DFT results

With r²SCAN+U+rVV10, we obtain for trigonal TlMnNpCl₆ [P3̄1c] an energy of formation of -1.83 eV/atom. With r2SCAN, we obtain for tetragonal Ca₂Rh₅B₂Sb [P4/mbm] a volume of 14.6 Å³/atom. With rev-vdW-DF2, we obtain for orthorhombic PdNiAuIn [Pmmm] (-3% biaxial strain in the (001) plane) (remark: doubtful) a mean Fermi velocity of 4.315 10⁵ m/s. Calculations on CuSeO3 [P-1] with r²SCAN+U yield a largest spin moment within a sphere of 0.72 μB. Experiment gives CuSeO3 (P21/c) an ordered moment of 0.73 μB (for Cu, the larger of two copper sites' moments, at 1.5 K, by neutron diffraction, on a powder and a single crystal). Calculations on monoclinic ordered Ta₁.₅Nb₀.₅O₅ [Cm] (at 8 GPa) with HSE06 (remark: doubtful: the cell's symmetry or starting geometry may have kept it from a lower structure) yield a computed smallest direct gap of 4.111 eV and a hole mass (harmonic mean over directions) of 2.488 m_e. Calculations on Al5P4Sb [I-4] (-3% biaxial strain in the (001) plane) with B1WC yield a computed band gap of 1.87 eV. Calculations on a Mg dopant on an Al site in hexagonal barium aluminate [P6₃] (site 2b at 1/3 2/3 0.8) with HSE06 (remark: further charges may be stable) yield a transition level above valence band (+1/-1) of 0.93 eV and a transition level below conduction band (+1/-1) of 4.88 eV. Calculations on trigonal LiAsTeO₆ [P312] with r2SCAN yield a bulk modulus of 82 GPa. Calculations on rhombohedral ErNb₆Sn₅ [R3̄m] with r2SCAN yield an interband ε2 (0.5 eV) of 70, an interband ε2 (0.75 eV) of 49, an interband ε2 (1 eV) of 38, an interband ε2 (1.25 eV) of 29, an interband ε2 (1.5 eV) of 25 and an interband ε2 (2 eV) of 20. Calculations on trigonal CaBiPuO₆ [P3̄1c] with r²SCAN+U yield a mean Bader basin volume (Ca) of 12.9 Å³, a mean Bader basin volume (Bi) of 18.4 Å³, a mean Bader basin volume (Pu) of 13.1 Å³ and a mean Bader basin volume (O) of 15.4 Å³. Calculations on K2InGaBr4 [P2/m] with r²SCAN+rVV10 yield a nearest neighbours (Ga–Br) of 3.19 Å, a nearest neighbours (K–Br) of 3.21 Å and a nearest neighbours (In–Br) of 3.27 Å. With r²SCAN+rVV10, we obtain for the OsAs₂(010)/Ca₂Al₂O₅(110) interface a work of separation of 0.68 J/m², a shortest distance across of 1.80 Å and an interface dipole of 1.33 eV. Calculations on tetragonal ordered Ta₁.₈Nb₀.₂O₅ [I4̄] with r2SCAN yield an energy above hull of 0.0 meV/atom, a cohesive energy of 7.33 eV/atom, a density of 7.35 g/cm³ and a formation energy with spin-orbit coupling of -3.068 eV/atom. Calculations on orthorhombic Na₃AlP₂ [Ibam] with r2SCAN yield a vibrational free energy (50 K) of 37 meV/atom, a vibrational free energy (100 K) of 34 meV/atom, a vibrational free energy (200 K) of 17 meV/atom, a vibrational free energy (298 K) of -9 meV/atom, a vibrational free energy (600 K) of -133 meV/atom and a vibrational free energy (1000 K) of -355 meV/atom. With r²SCAN + SOC, we obtain for n-type carriers in orthorhombic ZrGeTe₃Se [Cmc2₁] (remark: The undoped crystal's own electrons and holes change the coefficient by 10 μV/K or more up to 10¹⁸ per cm³ at 600 K and up to 10¹⁹ at 900 K, and the second set's often at heavier doping and lower temperature too. Those values hang on the gap, and on giving electrons and holes the same relaxation time. r2SCAN usually makes a gap too narrow. HSE06 gives these bands a gap of 0.84 eV) a highest power factor over relaxation time (300 K) of 7.7 ×10¹⁰ W/(m K² s), a highest power factor over relaxation time (600 K) of 17 ×10¹⁰ W/(m K² s) and a highest power factor over relaxation time (900 K) of 23 ×10¹⁰ W/(m K² s). With GAM, we obtain for monoclinic scandium oxide [C2/m] an energy of formation of -3.04 eV/atom. Experiment gives Sc2O3 (Ia-3) a formation enthalpy of -3.9523 eV/atom (298 K). Calculations on cubic ordered Ba₀.₅Sr₀.₅Mg₂ [F4̄3m] with r2SCAN yield a volume of 32.8 Å³/atom. Calculations on cubic CaAg₂La [Fm3̄m] with r2SCAN yield a volume of 26.4 Å³/atom. With r²SCAN+rVV10, we obtain for monoclinic Sr₂Sn₂N [P2₁/m] an elastic constant (C44) of 26.0 GPa, an elastic constant (C55) of 15.4 GPa, an elastic constant (C66) of 19.1 GPa, an elastic constant (C25) of 3.4 GPa and an elastic constant (C35) of -1.7 GPa. Calculations on a Bi₂Se₃O₁₀(111̄)/LiTaO₃(112̄0) heterostructure with r²SCAN+rVV10 with HSE06 band edges yield a valence offset (film less substrate) of 0.379 eV. Calculations on triclinic C₁₀H₃Br₂Cl₂IN₂ [P1] (at 1 GPa) with HISS (remark: doubtful) yield a mean electron mass of 3.37 m_e. With r2SCAN, we obtain for orthorhombic TlV₂SbO₈ [Pnma] an energy above hull of 0.0 meV/atom, a cohesive energy of 5.13 eV/atom, a density of 5.10 g/cm³ and a formation energy with spin-orbit coupling of -2.052 eV/atom. With r²SCAN+rVV10, we obtain for tetragonal Tl₄NpO₅ [I4/m] a net moment of 0.00 μB/atom. Calculations on Mg2CdSc6In3 [C2/m] with HSE06 yield a lowest optical phonon at the zone centre (negative if imaginary) of 64.25 cm⁻¹.